{"formula": "Al2GaN3", "sg": "#8", "xc": "DD-r2SCANH with spin-orbit coupling", "calculated electronic band gap [eV]": 5.5, "lab value": "Al2GaN3 (alloy, P63mc): band gap = 4.87 eV (film, optical transmittance and reflectance)"}